{"compound": "MnP-type platinum monogermanide", "space_group": "Pnma, no. 62", "method": "rVV10", "volume per atom [Å3/atom]": 17.6, "lab value": "volume 16.08 Å³/atom (diffraction)"}
{"compound": "Sc3PtGa5", "space_group": "P-62m", "method": "r2SCAN meta-GGA", "shear modulus [GPa]": 73.4, "Young's modulus [GPa]": 180, "Poisson's ratio (μ)": 0.23, "crystal density [g cm⁻³]": 7.19, "incompressibility K [GPa]": 110, "AU": 0.17}
{"compound": "Cu3Sn(100) [Pmmn]/Ba2MgWO6(111) [Fm-3m] junction", "method": "r2SCAN+rVV10", "smallest cross-interface atomic separation [angstrom]": 2.05, "potential step due to the interface dipole [eV]": 2.79}
{"compound": "La3Pd5Si", "space_group": "Imma", "system": "(010) surface, ending in half a plane of Pd over La and, on the other side, ending in half a plane of Pd over LaPdSi", "method": "r2SCAN meta-GGA", "γ_avg [J/m²]": 1.26, "mean surface stress (fxx + fyy)/2 (tension positive) [N/m]": 0.9}
{"compound": "TiGe", "space_group": "Cmcm", "method": "r2SCAN meta-GGA", "average QTAIM charge of Ti [e]": 1.26, "average QTAIM charge of Ge [e]": -1.26}
{"compound": "LaBiO4", "space_group": "C2/c, no. 15", "system": "O monovacancy (V_{O}), at (0.16, 0.29, 0.66), Wyckoff 8f", "method": "HSE06 hybrid DFT", "remark": "further charges may be stable", "ε(2+/0) − Ev [eV]": 1.32, "Ec − ε(2+/0) [eV]": 1.13}
{"compound": "Na2(H2SeO3)(SeO4)·H2O", "space_group": "Cmc21", "method": "r2SCAN meta-GGA", "nearest-neighbour H–O distance [angstrom]": 0.97, "nearest-neighbour Se–O distance [angstrom]": 1.63, "nearest-neighbour Na–O distance [angstrom]": 2.34}
{"compound": "Mn2TiS4", "space_group": "Cm, no. 8", "method": "r2SCAN meta-GGA", "remark": "may be too low, without LO-TO splitting", "maximum phonon wavenumber [cm^-1]": 368}
{"compound": "Ca3Te2S", "space_group": "P-3m1", "system": "holes", "method": "HSE06 + SOC", "absolute Seebeck coefficient S(T = 300 K) at doping level N = 1e+18 cm⁻³ [μV/K]": 382, "absolute Seebeck coefficient S(T = 300 K) at doping level N = 1e+19 cm⁻³ [μV/K]": 196, "absolute Seebeck coefficient S(T = 300 K) at doping level N = 1e+20 cm⁻³ [μV/K]": 67}
{"compound": "Ba2TeBr2", "space_group": "P-3m1, no. 164", "method": "r2SCAN+rVV10", "E(VB) − E(VB−1) [eV]": 0.00}
{"compound": "FrAl(NH2)4", "space_group": "P4/n, no. 85", "method": "HSE06 hybrid DFT", "calculated band-gap energy [eV]": 4.62}
{"compound": "ordered Ru2Si0.5Ge0.5", "space_group": "Pmc2_1, no. 26", "method": "HSEsol", "calculated band-gap energy [eV]": 0.00}
{"compound": "Al6N5As", "space_group": "R3, no. 146", "system": "+1% equibiaxial strain in (0001)", "method": "HSE06 hybrid DFT", "average electron effective mass [m_0]": 0.26}
{"compound": "NiGeSe", "space_group": "Pca2_1, no. 29", "method": "r2SCAN meta-GGA", "ε2 at 3 eV excluding the intraband (Drude) term": 23, "ε2 at 5 eV excluding the intraband (Drude) term": 8.7}
{"compound": "RaMnN2", "space_group": "Cmce, no. 64", "method": "r2SCAN meta-GGA", "net magnetization [μB per atom]": 0.00}
{"compound": "InGaAl3N5", "space_group": "R3m", "method": "PET-OMAD-S (machine-learned potential)", "B0 [GPa]": 176}